First-principles data

Crystal & Space group & Functional & Result \\
\hline
NaCu$_3$Se$_2$ & C2/m & r2SCAN+rVV10 & crystal density 5.87 g/cm³; cohesion energy 3.58 eV per atom \\
ilmenite-type manganese metastannate & R$\bar{3}$ & a Pourbaix diagram (r2SCAN+U, with tabulated energies of ions and oxides) & highest atomic fraction in aqueous or gaseous species (excluding O and H atoms) at pH 0 over the potential range 1.23 to 1.8 V 50 %; volume of oxygen-bearing solid products relative to the original volume at the maximum Pourbaix decomposition energy (pH 0, 1.23 to 1.8 V) 0.6; maximum Pourbaix decomposition energy at pH 0 from 1.23 to 1.8 V 0.56 eV per atom \\
(H$_3$O)LiSO$_4$ & R3 & r2SCAN+rVV10 & E$_f$ -1.5 eV per atom \\
Ti$_2$B$_2$O & P$\bar{6}$m2 & r²SCAN & E$_f$ -1.7 eV per atom \\